DFT results

Calculations on Ti5NbFe4 in P4/mmm with r²SCAN yield a bulk modulus B0 of 187 GPa.
Calculations on tetragonal La5Ag2Sn in I4/mcm with PET-OMat-S (machine-learned potential) yield a bulk modulus B0 of 40 GPa.
Calculations on rhombohedral La2Y2Zn3Ga in R3m with PET-OMat-S (machine-learned potential) yield a bulk modulus B0 of 50 GPa.
Calculations on orthorhombic Cu2GaBS4 in Pna21 with r²SCAN yield a bulk modulus B0 of 100 GPa.
With r²SCAN, we obtain for zinc-blende cadmium selenide a bulk modulus B0 of 51 GPa. In experiments on CdSe (P63mc), the bulk modulus is 53 GPa.
Calculations on tetragonal Nb2VAu2 in I4/mmm with PET-MAD-S 1.6 (machine-learned potential) yield a bulk modulus B0 of 156 GPa.
With r²SCAN+rVV10, we obtain for 2H-MoSe2 in P63/mmc a bulk modulus B0 of 50 GPa. Measurements on MoSe2 (P63/mmc) find a bulk modulus of 45.7 GPa (2H, high-pressure X-ray diffraction).
Calculations on CoPdB2 in Pmc21 with GGA-PBEsol yield a bulk modulus B0 of 261 GPa.
Calculations on tetragonal NaBZrO4 in I-4 with MACE-MPA-0 (machine-learned potential) yield a bulk modulus B0 of 47 GPa.
With r²SCAN, we obtain for tetragonal ScPt2Zn in I4/mmm a bulk modulus B0 of 174 GPa.
With r²SCAN+rVV10, we obtain for La3HfBi5 in P63/mcm a bulk modulus B0 of 61 GPa.
With r²SCAN0, we obtain for monticellite (calcium magnesium orthosilicate) a bulk modulus B0 of 116 GPa. Experiment gives it a bulk modulus of 113 GPa (monticellite, single crystal, pressure derivative assumed 4, static compression XRD).